- Ni12CuAl3 (P4/mmm, no. 123): r²SCAN saturation magnetization 0.32 T, spin polarization P at the Fermi energy -61 %
- Mg2Pd3Au3 (Pmmm): r²SCAN magnesium electric field gradient (V_zz) 0.28 ×10²¹ V/m², magnesium electric field gradient (EFG) asymmetry parameter 0.86, size of the Mg NMR quadrupolar coupling C_Q 1.33 MHz, highest NQR transition frequency for Mg 0.360 MHz
- ScTaCo2Sb2 (Pmn21): r²SCAN effective electron mass in the c direction 1.1 m_e, electron effective mass along [100] 1.6 m_e, effective mass of electrons along the crystallographic b axis 2.0 m_e
- C15 Laves phase BaPd2 (Fd-3m, no. 227): r²SCAN + SOC (remark: The undoped crystal's own electrons and holes change the coefficient by 10 μV/K or more up to 10²⁰ per cm³ at 300 K, up to 10²⁰ at 600 K and up to 10²¹ at 900 K, and the second set's often at heavier doping and lower temperature too. Those values, of which some even have their sign reversed, hang on the overlap, and on giving electrons and holes the same relaxation time. HSE06 gives these bands no gap) intrinsic electron or hole concentration at 300 K 4e+20 cm⁻³, intrinsic electron or hole concentration at 600 K 4.7e+20 cm⁻³, intrinsic electron or hole concentration at 900 K 5.6e+20 cm⁻³
- rutile SnO2 (P42/mnm), interstitial Li: HSE (+/0) level relative to the valence band maximum 2.82 eV, donor ionization energy (+/0) 0.03 eV
- MnRu3 (Imm2, no. 44): r²SCAN average Mn Bader charge 0.66 e, average Ru Bader charge -0.22 e
- Co4Pt5In (P4/mmm, no. 123): PBEsol+DMFT largest long-lived d-shell local moment in the paramagnetic state 1.481 Bohr magnetons, largest unscreened (instantaneous) d-shell local moment 1.861 Bohr magnetons, quasiparticle mass enhancement 3.478
- CdSiN2 (Pna2_1, no. 33), (010) facet, 10.0 Å slab: HSE calculated E_gap 2.6 eV
- RbAs4O6At (P6/mmm, no. 191): r²SCAN+rVV10 splitting of the top two valence bands 1.34 eV
- ZrBi4 (I-42m, no. 121): r²SCAN+rVV10 N(E_F) including spin-orbit coupling 0.61 per eV per atom
- ScPS4 (scandium thiophosphate) (P-1, no. 2), (010) facet, S termination above S and P: r²SCAN+rVV10 directionally averaged tensile surface stress 0.1 N/m
- NaB6C6N12H30I (R-3, no. 148): r²SCAN+rVV10 splitting of the top two valence bands 0.18 eV
- Y2RuNiGa4 (Amm2, no. 38), La substitutional on Y (next to 10 Ga and 3 Ni), site fraction 1/8: HSEsol density of states within about 0.4 eV of the Fermi energy 0.455 states/eV per atom
- BaSr2Ti2O7 (I4/mmm): HSE magnetization M 0.0 μ_B/atom
- ZrIr2Cu (P4/mmm, no. 123): HSE12s incompressibility 234 GPa
- Mg5Ir (C2/m, no. 12): r²SCAN stiffness coefficient c11 85.0 GPa, stiffness coefficient c12 36.2 GPa, stiffness coefficient c13 21.7 GPa, stiffness coefficient c22 127 GPa, stiffness coefficient c23 45.0 GPa, stiffness coefficient c33 77.1 GPa
- ScCo2TaO6 (R3, no. 146): GGA-PBEsol (remark: doubtful: the gap is so narrow that the bands may be inverted) conduction-band effective mass 0.75 m_e
- BiInS (Pnma, no. 62): r²SCAN+rVV10 electron occupation of the 5p subshell per indium atom 1.5, electron occupation of the 3p subshell per sulfur atom 4.7, S 3p-band center vs. VBM (occupied states) -3.22 eV
- Mg3ZnV8O16 (C2, no. 5): r²SCAN+U distance to the convex hull 0.0 meV atom⁻¹, crystal density 4.45 g/cc
- Heusler Fe2MnSi: r²SCAN volume 11 A^3/atom [experiment: volume 10.92 Å³/atom (diffraction)]
- MnNiP4 (P2/m, no. 10): r²SCAN size of the Ni NMR quadrupolar coupling C_Q 8.72 MHz, highest NQR transition frequency for Ni 4.46 MHz
- KMgP3O9 (P-6c2), C on O's site, site 12l at 0.07 0.41 0.12: r²SCAN with HSE06 band edges (3+/2+) level relative to the valence band maximum 0.85 eV, (3+/2+) level's depth below the conduction band minimum 6.16 eV, (2+/+) level's depth below the conduction band minimum 5.79 eV, (+/0) level relative to the valence band maximum 2.50 eV, donor ionization energy (+/0) 4.52 eV
- LiAgPd2F6 (R3, no. 146): HSE calculated minimum direct energy gap 3.74 eV
- HfTa3Si2 (Fmm2), neutral Hf-on-Ta antisite (next to 4 Hf, 4 Si and 7 Ta), 36-atom cell: MS0 density of states within about 0.4 eV of the Fermi energy 0.539 states/eV per atom